Calculated properties

crystal & symmetry & case & theory & remark & top zone-centre optical mode [1/cm] & expt. \\
\hline
CS2 & #167 & at 8 GPa & PET-MAD-S 1.6+D3(BJ) (machine-learned potential) & without LO-TO splitting & 1595 & CS2 (Cmce) at ambient pressure: highest zone-centre phonon = 1530 cm⁻¹ (ATR infrared) \\
solid hydrogen peroxide (HO) & - & +2.4% biaxial strain in the (110) plane, other dimensions held & HSE06+D3 & without LO-TO splitting & 3448 & - \\
thulium copper oxide (Tm2Cu2O5) & #33 & - & r²SCAN & without LO-TO splitting & 642 & - \\
magnesium iron titanium oxide (MgFeTi4O10) & #38 & - & r2SCAN+U & without LO-TO splitting & 780 & - \\
melilite-type Ba2ZnGe2O7 & - & - & r²SCAN & without LO-TO splitting & 838 & - \\
NaAgMoO4 & Pnma & - & r²SCAN & without LO-TO splitting & 901 & - \\
Zn7Se4S2Te & #8 & - & GGA-PBEsol & without LO-TO splitting & 321 & - \\
silver vanadium fluoride (AgV2F12) & #2 & - & r2SCAN+rVV10 & without LO-TO splitting & 787 & - \\
bismuth cobalt tin oxide (BiCoSnO5) & #15 & - & r2SCAN+U & has imaginary modes; without LO-TO splitting & 751 & - \\
molybdenum aluminum carbide (Mo6Al2C) & #139 & - & SevenNet-0 (machine-learned potential) & without LO-TO splitting & 660 & - \\
intermetallic NiCuPb2 & #164 & - & GGA-PBEsol & without LO-TO splitting & 203 & - \\
NaRhSe2 & R-3m & - & PET-OMat-S (machine-learned potential) & without LO-TO splitting & 222 & - \\
CuBiHfS4 & Imma & - & GGA-PBEsol & without LO-TO splitting & 347 & - \\
CrO(OH) & #31 & - & r2SCAN+U & without LO-TO splitting & 2438 & - \\
RbBrF2 & #194 & - & BEEF-vdW & without LO-TO splitting & 467 & - \\
VCo7 & P-6m2 & - & r²SCAN & doubtful; without LO-TO splitting & 292 & - \\